Computed values

[DFT-r2SCAN] Fr2NaScF6 (space group Fm-3m): shear modulus = 17.6 GPa, Young's modulus = 45.9 GPa, Poisson ratio = 0.30, density = 5.80 g/cm³, hydrostatic bulk modulus = 39.0 GPa, universal anisotropy index = 0.87
[r2SCAN+rVV10] C21H13BF2N2S (space group P-1): electron density of states mass = 3.6 m_e, effective density of conduction states at 300 K = 1.7e+20 per cm³, distance to the next conduction band = 0.03 eV, hole mass = 11 m_e, hole density of states mass = 12 m_e, effective density of valence states at 300 K = 1e+21 per cm³
[PET-OMat-S (machine-learned potential)] In4CdP4Se (space group R3m): formation energy = -0.3 eV per atom
[r2SCAN+rVV10] MgLuRbTe3 (space group P2_1/m): mean Bader charge (Rb) = 0.81 e, mean Bader charge (Lu) = 1.82 e, mean Bader charge (Mg) = 1.60 e, mean Bader charge (Te) = -1.41 e
[DFT-r2SCAN] Al2GaIr2CoTi3 (space group Amm2): quadrupole coupling size (Ga) = 22.7 MHz, highest NQR line (Ga) = 11.4 MHz, field gradient Vzz (Al) = 1.54 ×10²¹ V/m², field gradient's asymmetry (Al) = 0.24, quadrupole coupling size (Al) = 5.46 MHz, highest NQR line (Al) = 1.62 MHz
[DFT-r2SCAN] Au3Sc7N2 (space group Cmmm): states at Fermi level with spin-orbit coupling = 0.93 per eV per atom
[DFT-r2SCAN] Al2MgSc3 (space group P4/mmm): formation energy = -0.3 eV per atom
[DFT-r2SCAN] Rh3MgO6 (space group P2/m) (remark: metallic, and in good metals electrons carry most of the heat): bulk over shear modulus = 2.82, longitudinal sound speed = 6.89 km/s, transverse sound speed = 3.38 km/s, mean sound speed = 3.80 km/s, Debye temperature = 510 K, minimum lattice thermal conductivity = 1.5 W/(m K)
[DFT-HSE06] amorphous O66.67Ti33.33, Sn substituting for Ti (SnTi) (remark: this method failed its lab check; a learned potential made the glass; the carrier often lies away from the defect): standard deviation over sites of the transition level above valence band (+1/0) = 0.11 eV, standard deviation over sites of the transition level above valence band (0/-1) = 0.07 eV, standard deviation over sites of the transition level above valence band (-1/-2) = 0.31 eV
[r2SCAN+D4] rock-salt ZrN (space group Fm-3m): isotropic shear modulus = 160 GPa, isotropic Young's modulus = 399 GPa, isotropic Poisson's ratio = 0.251, elastic constant C11 = 566 GPa, elastic constant C12 = 118 GPa, elastic constant C13 = 118 GPa [expt.: shear modulus 159 GPa (NaCl type), Young's modulus 500 GPa (cubic), Poisson's ratio 0.25, C11 471 GPa (295 K, neutron scattering), C12 88 GPa (rock salt)]
[DFT-r2SCAN] LaAuZn3 (space group Cmcm), (001) surface, ending in half a plane of Zn over LaAuZn: tensile surface stress averaged over directions = 0.8 N/m
[DFT-r2SCAN] InIrMg2 (space group P4/mmm): states at Fermi level with spin-orbit coupling = 0.31 per eV per atom
[DFT-r2SCAN] AlMnNd3S7 (space group P6_3): bulk over shear modulus = 1.93, longitudinal sound speed = 4.77 km/s, transverse sound speed = 2.64 km/s, mean sound speed = 2.94 km/s, Debye temperature = 312 K, minimum lattice thermal conductivity = 0.71 W/(m K)
[DFT-r2SCAN] ilmenite-type MgNaCl3: distance to the next valence band = 0.00 eV
[r2SCAN with spin–orbit coupling] Bi6SeO12 (space group R-3), holes: Seebeck coefficient at 600 K (doping 1e+18 per cm³) = 742 μV/K, Seebeck coefficient at 600 K (doping 1e+19 per cm³) = 544 μV/K, Seebeck coefficient at 600 K (doping 1e+20 per cm³) = 347 μV/K, Seebeck coefficient at 600 K (doping 1e+21 per cm³) = 159 μV/K
[HSE06+D3(BJ)] TiSSe (space group P-3m1): formation energy = -1.4 eV per atom
[HSEsol] Al2ZnRhSr (space group I4mm): lowest optical phonon at the zone centre (negative if imaginary) = 109.5 cm⁻¹
[DFT-r2SCAN] TiAl3 (space group I4/mmm), at 600 K (remark: metallic, and in good metals electrons carry most of the heat; by r2SCAN, their part is 53 W/(m K) at 300 K; the lattice part leaves out scattering by electrons, so may be too high): lattice thermal conductivity = 13 W/(m K), isotopically pure lattice thermal conductivity = 13 W/(m K), lattice thermal conductivity in 100 nm grains = 11 W/(m K), lattice thermal diffusivity = 4.9 mm²/s, isochoric heat capacity = 2.56 MJ/(m³ K), heat capacity weighted anharmonic linewidth percent of frequency = 0.94
[DFT-r2SCAN] CaPtAu2 (space group P4/mmm): lowest optical phonon at the zone centre (negative if imaginary) = 91.25 cm⁻¹
[DFT-r2SCAN] In2Pd2MgLi2 (space group R-3m): reflectance (450 nm) = 38 %, reflectance (550 nm) = 71 %, reflectance (633 nm) = 77 %, reflectance (650 nm) = 77 %
[DFT-r2SCAN] Zn2ZrSc2 (space group Cmcm): states at the Fermi level = 0.87 per eV per atom
[PBEsol+DMFT at 600 K with a fixed double counting] Ba2NiH5 (space group I4mm): magnetic ions' share of the states at the poorer edge of the gap by DMFT, taken as 0 if there is no gap or a wide band sets it = 0.00 %
[DFT-r2SCAN] PtMg2 (space group I4/mcm): mean linear thermal expansion (1000 K) = 13.0 ppm/K
[HSE06 with spin–orbit coupling] HgCuAgSiSe4 (space group I-4), holes: Seebeck coefficient at 600 K (doping 1e+18 per cm³) = 661 μV/K, Seebeck coefficient at 600 K (doping 1e+19 per cm³) = 464 μV/K, Seebeck coefficient at 600 K (doping 1e+20 per cm³) = 278 μV/K, Seebeck coefficient at 600 K (doping 1e+21 per cm³) = 138 μV/K
[DFT-r2SCAN] GaInYLa (space group F-43m): interband ε2 (0.5 eV) = 7.3, interband ε2 (0.75 eV) = 21, interband ε2 (1 eV) = 30, interband ε2 (1.25 eV) = 54, interband ε2 (1.5 eV) = 39, interband ε2 (2 eV) = 25
[LAK] InNaTe2 (space group I4/mcm): volume = 34 Å³ per atom [expt.: volume 31.53 Å³/atom (diffraction)]
[r2SCAN+rVV10] CsRb2H3 (space group P-3m1): quadrupole coupling size (Rb) = 3.30 MHz, highest NQR line (Rb) = 1.65 MHz
[DFT-r2SCAN] wurtsalt ZrZnN2 (space group P3m1): largest longitudinal e = 2.28 C/m², largest longitudinal d = 11.9 pC/N, largest shear d = 23.3 pC/N, size of hydrostatic d = 0.7 pC/N, largest longitudinal g = 30.0 mV m/N, largest thickness coupling k2 = 3.7 %
[HSE06+D3(BJ)] Sb4Te3 (space group R-3m), -2.25% biaxial strain in the (0001) plane: calculated band gap = 0.0 eV
[DFT-HSE06] MnMg6As2 (space group P3): calculated band gap = 0.0 eV
[DFT-r2SCAN] AuCoSc4 (space group C2/c): net magnetic moment = 0.0 μB per atom
[DFT-r2SCAN] B2 PdLi: net magnetic moment = 0.0 μB per atom